In the laboratory, ThGe (Fm-3m, 8 atoms per cell, diffraction) shows a unit cell volume of 221.8 Å³.

According to lab measurements, La2Pd2Pb (P4/mbm, Z = 2, diffraction) has a unit cell volume of 248.7 Å³.